First-principles data

We ran r2SCAN on Fe20Be20AlSi19 (#75) and found that its volume per atom is 9.6 Å^3/atom.

We ran r2SCAN on AGGS (AgGaGeS4) (#82) (T = 300 K) and found that its cubic anharmonic force as a percentage of the harmonic force at classical thermal displacements is 18, its percent 4-phonon contribution to τ⁻¹ of heat-carrying phonons is 16 and its percent of lattice heat conduction due to interband phonon tunneling is 3.

When MgTaO3 (P-1) is calculated with r2SCAN, the E_form is -2.89 eV atom⁻¹.

We ran r2SCAN on Ca8Au2N3 (#12) and found that its Drude plasma frequency is 2.18 eV, its Fermi-surface rms average of vF is 3.88 ×10⁵ m/s, its ρλ is 43.0 ×10⁻¹⁶ Ω m², its lowest plasma frequency ωp is 0.93 eV, its maximum plasma frequency is 2.64 eV and its product of bulk resistivity and mean free path (ρ0λ) along the optimal axis is 29.3 ×10⁻¹⁶ Ω m².

We ran DD-RSH-CAM on P on Al's site in Al2AsP (P-4m2) and found that its double donor level (+1/+2) above Ev is 1.15 eV, its double donor level (+1/+2) below Ec is 0.97 eV, its donor level (0/+1) above Ev is 1.53 eV and its donor level (0/+1) below Ec is 0.59 eV.

We ran r2SCAN+rVV10 with HSE06 band edges on a cubic CdS(110)/rhombohedral BaTiO3(11-20) junction and found that its VBO (CdS relative to BaTiO3) is 1.36 eV and its CBO (CdS relative to BaTiO3) is -0.199 eV.

When RePtS3Se (P3m1) is calculated with LDA (VWN), the density of electronic states g(E) within roughly 0.2 eV on either side of the Fermi level is 0.644 states/eV per atom, the spin polarization around the Fermi energy is 39.93 % and the maximum local spin moment is 0.565 Bohr magnetons.

We ran MGGAC on HfPtSi (#216) (under uniaxial strain of -1% in the [001] direction) and found that its calculated minimum direct band gap is 2.397 eV.

When β-lithium orthovanadate is calculated with r2SCAN, the frequency ω of the strongest infrared-active mode is 796 cm⁻¹, the intensity of the strongest IR band is 889 km/mol, the infrared intensity sum is 4747 km/mol and the frequency of the highest polar LO mode is 940 cm⁻¹.

We ran r2SCAN+rVV10 on C2H10N2O6P2Zn2 (#14) and found that its G is 13.3 GPa, its elastic modulus is 35.0 GPa, its Poisson's ratio σ is 0.32, its mass density is 2.46 g/cm³, its bulk modulus is 24.5 GPa and its universal anisotropy index A^U is 4.1.

We ran r2SCAN on TiRh5Si (P4/mmm) and found that its resistivity × MFP, worst axis is 10.7 ×10⁻¹⁶ Ω m².

When Td-WTe2(001) on top of orthorhombic Sn2S3(001) is calculated with r2SCAN+rVV10, the smallest cross-interface atomic separation is 3.44 Å and the interface dipole barrier is -0.18 eV.

We ran PBEsol on MnCoPd2Ni8 (#2) (+2.4% equibiaxial strain in (001)) and found that its density of electronic states g(E) within roughly 0.4 eV on either side of the Fermi level is 1.369 states/eV per atom, its spin polarization around the Fermi energy is -52.22 %, its maximum local spin moment is 3.374 Bohr magnetons, its strain energy is 15.26 meV atom⁻¹ and its mean in-plane stress (negative in compression) is 8.571 GPa.

We ran revPBE on Co3O4 (Fd-3m) and found that its elastic stiffness coefficient c33 is 283 GPa, its elastic stiffness coefficient c44 is 92.3 GPa and its elastic stiffness coefficient c66 is 92.3 GPa.

When KCuF5 (#74) is calculated with r2SCAN, the n-type DOS effective mass is 7.2 m_0, the CB effective density of states at 300 K is 4.9e+20 cm^-3, the energy separation to the next conduction band of the same spin is 0.04 eV, the hole effective mass mh* is 0.87 m_0, the density-of-states mass md* for holes is 7.7 m_0 and the effective density of states at the valence band edge at 300 K is 5.4e+20 cm^-3.

When I-42d ZnGeP2(110) on P-4m2 Ga2AsP(100) [zincblende (110)] is calculated with r2SCAN+rVV10, the work of interfacial separation is 1.99 J/m², the smallest cross-interface atomic separation is 2.34 Å and the interface dipole barrier is 0.152 eV.

We ran optB86b-vdW on lanthanum tritelluride (LaTe3) (#63) and found that its calculated electronic band gap is 0.00 eV. In the lab, it shows a band gap of 0 eV (a metal, no gap).

When RbNaUBr6 (#163) is calculated with HSE06, the calculated smallest direct gap is 3.16 eV.

We ran r2SCAN+rVV10 on IrTaNbO7 (#1) and found that its net spin moment is 0.00 μB/atom.

We ran r2SCAN on Ca2AgGa3 (#69) and found that its Fermi-level DOS projected onto Ca 3d orbitals (per eV per Ca atom) is 0.36, its Fermi-level DOS projected onto Ag 4d orbitals (per eV per Ag atom) is 0.068, its Fermi-level DOS projected onto Ga 4s orbitals (per eV per Ga atom) is 0.021 and its Fermi-level DOS projected onto Ga 4p orbitals (per eV per Ga atom) is 0.50.

When CsCl-type CoSi (Pm-3m) (+1% uniaxial strain along [001], other dimensions held) is calculated with PET-OMat-S (machine-learned potential), the strain energy is 0.713 meV atom⁻¹ and the tension-positive uniaxial stress is 2.069 GPa.

We ran r2SCAN on Mg3Zr2In3 (Pmmm) and found that its resistivity × MFP, worst axis is 22.9 ×10⁻¹⁶ Ω m².

We ran r2SCAN+U on the random-alloy phase of CaAl1.5V0.5O4 (#62) and found that its mixing enthalpy is 11.7 meV atom⁻¹, its ΔH_mix/[x(1 − x)] is 0.218 eV per shared site, its mass density is 4.15 g/cm³ and its relative excess volume V^E/V_Vegard is 0.2 %.

We ran rVV10 on titanium tritelluride (TiTe3) (#11) and found that its bulk modulus is 33 GPa.

When In4Se3S (#160) (pressure: 2 GPa) is calculated with PET-MAD-S 1.6+D3(BJ) (machine-learned potential), the lowest zone-center optical phonon frequency (negative if imaginary) is 25.48 cm⁻¹.

We ran r2SCAN+rVV10 on Rb2PaCl6 (#164) and found that its energy above the hull (EAH) is 0.0 meV atom⁻¹, its E_coh is 4.20 eV atom⁻¹, its mass density is 3.77 g/cm³ and its heat of formation with spin-orbit effects included is -2.372 eV atom⁻¹.

When a V3Ru5(1 0 0) slab (#55) (13.0 Å thick) is calculated with HSE12s, the calculated electronic band gap is 0.00 eV.

We ran PBE0 on the C_O-C_O complex in monoclinic hafnium oxide (#14) (remark: C_O–C_O(+6) may not be converged; C_O–C_O(+4) has rearranged away from the named sites; a level of C_O–C_O may be missing) and found that its transition level (+4/+6) above Ev is 2.22 eV.

When a trirutile MgSb2O6(100)/tetragonal LaOF(001) junction is calculated with r2SCAN+rVV10 with HSE06 band edges, the VBO (MgSb2O6 relative to LaOF) is -0.336 eV and the CBO (MgSb2O6 relative to LaOF) is -3.46 eV.

When LaGeNbSe5 (Pnma) is calculated with r2SCAN+rVV10, the mass density is 5.86 g/cm³, the ΔE vs. competing phases is 56 meV atom⁻¹ and the E_coh is 4.73 eV atom⁻¹.

We ran r2SCAN on Ni5ZnAl4 (#123) and found that its optical reflectivity R at 450 nm is 43 %, its optical reflectivity R at 550 nm is 38 %, its optical reflectivity R at 633 nm is 45 % and its optical reflectivity R at 650 nm is 48 %.

When Ge vacancy in CdPtGeO5 (C2/c) (in equilibrium with the phases into which the crystal would decompose) is calculated with r2SCAN with HSE06 band edges, the formation energy at the VBM for charge state -4 is 7.70 eV.